Within DFT (r2SCAN), Ba2PtZn7 (P-4m2) is found to have a DOS at E_F of 0.58 per eV per atom.
MgTcF6 (P-31c) was studied in r²SCAN shifted to the HSE06 gap, where its n_∞ equals 1.56, its ion-clamped dielectric constant equals 2.44, its index of refraction at 589 nm equals 1.58, its double refraction at long wavelengths equals 0.011, its Δn(589 nm) equals 0.013 and its Abbe's number equals 54.
CuGaGeS4 (I-4) was studied in hybrid DFT (HSE06), where its ion-clamped dielectric constant equals 6.20, its refraction index equals 2.49, its refractive index anisotropy (Δn) equals 0.013, its normal-incidence reflectivity from ε_∞ equals 0.182 and its high-frequency polarizability α_∞ equals 21.4 Å³ per formula unit.
Within DFT (r2SCAN), Hf8CN4 (R-3m) is found to have a ratio of absorption cross-section to particle volume for a small sphere suspended in water at wavelengths of 400 to 700 nm of 17 μm²/μm³ and a ratio of absorption cross-section to particle volume for a small sphere suspended in water at wavelengths of 700 to 1350 nm of 5.3 μm²/μm³.
RaLa2Y2Sc2HfO12 (P1) was studied in DFT (r2SCAN), where its cell volume per atom equals 14.0 Å^3/atom.
Within DFT (r2SCAN), PtSnSe (P2_13) is found to have a number of electrons in occupied 4p states per Se atom of 4.5 and an occupied Se 4p band centre relative to the VBM of -3.54 eV.
ZnTe (110) [F-43m] with a GeTe (110) [Fm-3m] overlayer was studied in r²SCAN+rVV10 with HSE06 band edges, where its VBO (GeTe relative to ZnTe) equals 0.600 eV and its CBO (GeTe relative to ZnTe) equals -1.15 eV.
Within hybrid DFT (HSE06), Li4NI (Pbcm) is found to have a calculated electronic band gap of 2.81 eV.
Within r²SCAN + spin-orbit coupling, CsVH2Cl8 (C2/m) is found to have a spin splitting ΔE_VB of 0.00 meV, a k-linear spin-splitting coefficient of the valence band of 0.00 eV Å, a spin-splitting energy ΔE (CB) of 0.00 meV and a coefficient α of the linear-in-k spin splitting in the conduction band of 0.00 eV Å.
Within DFT (r2SCAN), BaBiCuSe3 (Pnma) is found to have a cell volume per atom of 27.0 Å^3/atom.
When unstrained AgAlO2 (P63/mmc) is measured, a = 2.896, c = 12.219 Å (structure determination). 2H-silver aluminium oxide (-1% biaxial strain in the (0001) plane) was studied in DFT (r2SCAN), where its lattice parameter a equals 2.851 Å, its c-axis lattice parameter equals 12.29 Å, its mass density equals 6.409 g/cm^3, its ⟨d_NN⟩ equals 1.957 Å, its minimum distance from O to its nearest neighbors equals 1.906 Å and its longest O–neighbour distance in the first coordination sphere equals 2.111 Å.
Within DFT (r2SCAN), CaHfPd6 (P4/mmm) is found to have a bare intraband plasma frequency ħω_p of 3.96 eV, a minimum principal-axis bare plasma energy ħω_p,min of 3.82 eV, a lowest plasmon energy of 9.41 eV, a percentage of solar radiation absorbed by an opaque slab of 48 %, a luminous transmittance of a 10 nm thick film of 13 % and a width of the hyperbolic frequency range of 0.00 eV.
Cd2MnSbO6 (C2/m) was studied in DFT (PBEsol) (remark: not the ground state), where its maximum local spin moment equals 3.299 μB.
Hg2CdTe2Se (Cmc2_1) was studied in r²SCAN+rVV10, where its electric field gradient V_zz at Cd equals -2.61 ×10²¹ V/m², its η of the EFG at Cd equals 0.86, its electric field gradient V_zz at Te equals -8.31 ×10²¹ V/m², its η of the EFG at Te equals 0.16, its electric field gradient V_zz at Se equals 4.10 ×10²¹ V/m² and its η of the EFG at Se equals 0.92.
Within hybrid DFT (HSE06), Cs5CuO2Se (P4/mmm) is found to have a calculated direct band gap of 2.09 eV and a calculated E_gap with SO coupling of 2.06 eV.
D8m pentavanadium trisilicide (at 600 K) was studied in DFT (r2SCAN), where its cubic anharmonic force as a percentage of the harmonic force at classical thermal displacements equals 18, its Γ_4ph as a percentage of Γ_total for heat-carrying phonons equals 8 and its coherences' conductivity κ_C as a percentage of total lattice thermal conductivity equals 7.
Within r²SCAN+U, Ni2FeV3(PO4)6 (P1) is found to have a number of electrons in occupied 3d states per Ni atom of 8.2, an occupied Ni 3d band centre relative to the VBM of -4.52 eV, a number of electrons in occupied 3d states per Fe atom of 5.6, an occupied Fe 3d band centre relative to the VBM of -7.21 eV, a number of electrons in occupied 3d states per V atom of 3.0 and an occupied V 3d band centre relative to the VBM of -3.85 eV.
O on S's site in Sr2P2S6 (P21/c) (site 4e at 0.09 0.2 0.94, in the growth that favours it most) was studied in r²SCAN with HSE06 band edges (remark: further charges may be stable), where its formation energy E_f of the defect with charge 0 for a Fermi level at the top of the valence band equals 0.45 eV.
Within r²SCAN+rVV10, Na2TiSe3 (C2/m) is found to have a formation energy from the elements of -1.35 eV per atom.
a (011)-oriented ScVPt2Sn2 surface (Pmn2_1) (outermost layer Sn, subsurface ScPtSn, from the bulk band edges) was studied in DFT (r2SCAN), where its conduction band minimum below the vacuum level equals 3.80 eV.
Within r²SCAN+rVV10, stibnite diantimony trisulfide is found to have a shear modulus of 17 GPa and a modulus of elasticity of 42 GPa.
Within DFT (r2SCAN), 18H-carborundum (P3m1) (at 600 K) is found to have a lattice heat conductivity of 150 W/m-K, a lattice thermal conductivity κ_pure of isotopically pure material of 150 W/m-K, a lattice thermal conductivity κ_L for 100 nm grains of 61 W/m-K, a lattice thermal diffusivity α_L of 44 mm²/s, a ρc_v of 3.33 MJ/(m³ K) and a C_v-weighted anharmonic phonon linewidth as % of frequency of 0.37.
NbNiSi3 (Cmmm) was studied in PET-OMat-S (machine-learned potential), where its cell volume per atom equals 14.4 Å^3/atom.
When Rb2S (Fm-3m) is measured, the formation enthalpy is -348.3 kJ/mol (298 K). antifluorite dirubidium sulfide (Fm-3m) was studied in r²SCANh, where its formation energy from the elements equals -1.22 eV per atom.